Calculated properties

1. Rb8Rh2O9 (P-1, no. 2): DFT (r2SCAN) cell volume per atom 22.6 Å^3/atom
2. SrHgO2 (R-3m, no. 166), with the lattice vectors of BaHgO2: WC calculated minimum direct band gap 2.702 eV
3. CaY2Ga6 (P6/mmm): DFT (r2SCAN) net magnetization 0.00 μB/atom
4. LiZnN (F-43m, no. 216), external pressure of 5 GPa: DFT (PBEsol) (remark: without LO-TO splitting) highest phonon wavenumber at q = 0 (without LO–TO splitting) 505 cm⁻¹
5. rock salt HfC (Fm-3m, no. 225), external pressure of 4 GPa: PBE+SOC cell volume per atom 12.3 Å^3/atom
6. KPF6 (R-3, no. 148): hybrid DFT (HSE06) calculated smallest valence-to-conduction band separation at the same k-point 9.77 eV, mass density 2.29 g/cm^3, energy relative to the most stable decomposition products -182 meV atom⁻¹ [observed: KPF6 (phase not stated): density 2.591 g/cm³]
7. spinel Si3N4: hybrid DFT (HSE06) calculated VBM–CBM gap 4.76 eV [observed: band gap 4.8 eV (cubic spinel, powder, soft X-ray absorption and emission spectroscopy)]
8. CaF2 (Fm-3m, no. 225): DFT-LDA calculated minimum direct band gap 7.290 eV [observed: smallest direct gap 12.1 eV (far-UV reflectance)]
9. LiI (Fm-3m): GW (G0W0 from PBE) calculated minimum direct band gap 5.957 eV [observed: band gap 6.1 eV (rock salt, mostly low-temperature values)]
10. B1 TlCl: PBE+SOC orientationally averaged effective hole mass (harmonic average) 0.503 mₑ [observed: TlCl (phase not stated): hole mass 0.98 m_e (transverse, polaron mass, 100 ellipsoid, at 5 K or lower, cyclotron resonance)]
11. Ga3Al3AsP5 (P1): PET-OMat-S (machine-learned potential) lowest Γ-point phonon frequency excluding acoustic modes (imaginary reported as negative) 96.43 cm⁻¹
12. Zn2ThSe4 (Cccm, no. 66): DFT (r2SCAN) mass density 6.69 g/cm^3, energy relative to the most stable decomposition products 97 meV atom⁻¹, E_coh per atom 3.97 eV per atom
13. rock salt NbC: DFT (PBE) cell volume per atom 11.3 Å^3/atom [observed: volume 11.16 Å³/atom (diffraction)]
14. Tl3Fe2Cl9 (P-3m1, no. 164), transition: Néel: r²SCAN+U+rVV10 fit to orders, mean field MFA antiferromagnetic transition temperature T_N by energy-mapping analysis 289 K
15. ScAl2N3 (I-4m2), -1.5% uniaxial strain along [110]: PBEsol on HSE06 bands+SOC directionally averaged electron mobility at room temperature 441.3 cm2/V·s, μe along the stress axis at room temperature 453.4 cm2/V·s, average μe perpendicular to the stress direction at room temperature 435.2 cm2/V·s, 300 K hole mobility μp, avg. over crystal directions 30.13 cm2/V·s, μp (∥ stress, 300 K) 24.66 cm2/V·s, average hole mobility perpendicular to the stress at room temperature 32.87 cm2/V·s
16. KSiBO4 (I-4, no. 82): DFT (r2SCAN) cell volume per atom 12.3 Å^3/atom
17. GeOsS (Pmn21): DFT (PBEsol) static dielectric constant 30.4
18. SrSiP2 (I-42d): r²SCANh formation energy -0.84 eV per atom
19. NaZnSb (Pnma, no. 62): DFT (r2SCAN) mass density 4.98 g/cm^3, E_coh per atom 2.12 eV per atom
20. Th2BiSb3 (P-4m2), (110) surface: r²SCAN+rVV10 surface energy per unit area 0.99 J m-2
21. rock-salt SrTe (Fm-3m): r²SCAN, of the electrons alone refractive index (RI) 2.305, Δn 0.000 [observed: refractive index 2.408 (at 589 nm)]
22. perovskite KMgF3 (Pm-3m): hybrid DFT (HSE06) calculated VBM–CBM gap 9.61 eV
23. RbAu(IO3)4 (C2, no. 5): DFT (r2SCAN) formation energy -0.46 eV per atom
24. Mg3Ti4V2N9 (I41/a, no. 88): DFT (r2SCAN) site magnetic moment (max.) 1.29 μB, magnetic polarization J 0.00 T, magnitude of the spin polarization at the Fermi level 0.0 %, ferromagnetic stabilization energy relative to the lowest competing magnetic order -93 meV per magnetic atom
25. PbSeO3 (P21/m): DFT (r2SCAN) r2SCAN-calculated ε_inf 4.43
26. Co2VO6 (P42/mnm), double counting: following, kelvin: 600: PBEsol+DMFT at 600 K, paramagnetic calculated paramagnetic-phase band gap from dynamical mean-field theory 0.0 eV, DMFT mass enhancement 1/Z 1.6, Sommerfeld coefficient γ per formula unit from DMFT 24.4 mJ/(mol K²), maximum persistent local moment μ_loc (one Cartesian component, paramagnetic DMFT) 0.4 μB, largest unscreened (instantaneous) local moment along one axis within DMFT 1.41 μB
27. zinc blende BeO, temperature: 300, bands: hse06, carriers: holes, doping: 19: AMSET (r²SCAN's bands fitted to HSE06's, with spin-orbit coupling) thermoelectric power from AMSET for 10¹⁹ holes/cm³ at room temperature 488 μV K⁻¹
28. VFeP2 (Pmn21, no. 31): DFT (r2SCAN) mass density 5.46 g/cm^3, E_coh per atom 4.65 eV per atom, total density of states (TDOS) at EF 0.257 per eV per atom
29. ZnMoTeO6 (P21212, no. 18): DFT (r2SCAN) net magnetization 0.00 μB/atom
30. (1 0 0)-oriented BaSrZr2O6 surface (I-42m, no. 121), 8.7 Å slab: DFT (PBEsol) surface energy per unit area 1.20 J m-2
31. Ca2Ir2Al (C2/c): DFT (r2SCAN) formation energy -0.68 eV per atom
32. AuTlAl4 (P4/mmm, no. 123): DFT (PBE) formation energy 0.02 eV per atom